Hg4Ge23 [Pm-3n] / r²SCAN / mass density 6.76 g/cm³ / decomposition energy (negative if stable) 43 meV/atom / crystal binding energy relative to isolated atoms 3.33 eV per atom
Sc3TaIr4 intermetallic [I4/mmm], 193Ir Mössbauer spectrum / r²SCAN / isomer shift at Ir nuclei with respect to a metallic Ir absorber 1.26 mm/s
Sb2O2S [P21/m] / HSE / calculated smallest direct band-gap energy Eg,dir 3.03 eV / calculated energy gap including spin-orbit interaction 2.95 eV / calculated lowest direct bandgap including spin-orbit interaction 3.01 eV
I4/mmm MoSi2(110) on P63/mmc WSe2(0001) / r2SCAN+rVV10 / d_min (film–substrate) 2.85 Å / interfacial dipole energy 0.0437 eV
Pr2BiO2 (praseodymium bismuth oxide) [I4/mmm] / r²SCAN / hyperbolic spectral bandwidth Δ(ħω) 1.75 eV / average imaginary part of the interband relative permittivity (800–2500 nm) 1.0
YCu3S3 (yttrium copper sulfide) [R-3] / r²SCAN / ab-plane hole mass 0.56 m₀ / hole effective mass along [001] 1.4 m₀
K2SnBi intermetallic [Pbcm] / r2SCAN+rVV10 / mass density 4.63 g/cm³
ScCo2Sn [Fm-3m], at 20 GPa / vdW-DF-C09 / volume per atom 13 Å³ per atom; vs lab value: ScCo2Sn (Fm-3m) at ambient pressure: volume 14.81 Å³/atom (diffraction)